Calculated properties

compound  symmetry  case  functional  remark  atomic volume [Å3/atom]  measured
CsNa<sub>2</sub>LaCl<sub>6</sub>  R3  -  PET-OMat-S (machine-learned potential)  -  32.4  -
Mg<sub>3</sub>V<sub>2</sub>O<sub>8</sub> (magnesium orthovanadate)  P2<sub>1</sub>/c  -  r2SCAN+U  -  13.4  -
Fe<sub>2</sub>PdPt  P4/mmm  -  r2SCAN meta-GGA  -  13.8  -
HgZn<sub>6</sub>Te<sub>7</sub>  R3m  -  DFT (PBEsol)  -  28.9  -
AgPbInF6  P42nm  -  r2SCAN meta-GGA  -  17.3  -
CaAl<sub>2</sub>O<sub>4</sub> (monocalcium aluminate)  P2<sub>1</sub>/m  (001) plane strained biaxially by -0.8%  rigid-ion Morse (force field)  -  10.1  unstrained CaAl2O4 (P21/c): volume 12.76 Å³/atom (diffraction)
BaSrPdF<sub>6</sub>  Aea2  -  r2SCAN meta-GGA  -  16.9  -
Ca3YbN2I2  P3m1  -  r2SCAN meta-GGA  -  22.5  -
B2 ErAu  -  -  DFT (PBE)  -  22.7  volume 22.08 Å³/atom (diffraction)
CsCdHgGaSe<sub>4</sub>  C2  -  SCAN+rVV10  -  30.7  -
CsCuBe<sub>2</sub>F<sub>8</sub>  R-3  -  r2SCAN meta-GGA  -  14.3  -
AcF<sub>2</sub>I  P-3m1  -  r2SCAN+rVV10  -  24.0  -
FeSnPb<sub>2</sub>O<sub>6</sub>  R-3  R-3 chemical order, 0% hetero-pairs  rVV10  doubtful  15.5  -
CuIn<sub>2</sub>PSe<sub>2</sub>  I-4m2  at 4 GPa  r2SCAN meta-GGA  -  23.6  -
SrCa2As2  P-3m1  -2.4% biaxial strain in the (0001) plane  DFT (PBEsol)  -  29.1  -
PdGe (palladium monogermanide)  R-3m  -  DFT (PBEsol)  -  17.1  PdGe (Pnma): volume 15.75 Å³/atom (diffraction)
Y<sub>8</sub>Ge<sub>3</sub>Te<sub>5</sub>  R-3m  -  r2SCAN+rVV10  -  27.8  -
BaZr<sub>0.7</sub>Si<sub>0.3</sub>(PO<sub>4</sub>)<sub>2</sub>  C2/m  random substitutional alloy  r2SCAN meta-GGA  -  14.3  -
Ga2In2PAs3  Pmm2  -  HSE06 hybrid DFT  -  25.0  -
HfS<sub>3</sub> (hafnium trisulfide)  P2<sub>1</sub>/m  uniaxial strain ∥ [010]: +1%  rev-vdW-DF2  -  20.5  -
CrMnAs2  P-3m1  -  r2SCAN meta-GGA  -  17.4  -
SrNi<sub>2</sub>V<sub>2</sub>O<sub>8</sub>·2H<sub>2</sub>O  C2/m  -  r2SCAN+U  -  10.4  -
Kr (krypton)  P6<sub>3</sub>/mmc  -  rVV10  -  42.0  -
Y<sub>2</sub>O<sub>2</sub>(O<sub>2</sub>)  P-3m1  -  r2SCAN meta-GGA  -  13.6  Y2O2(O2) (P21/c): volume 17.16 Å³/atom (diffraction)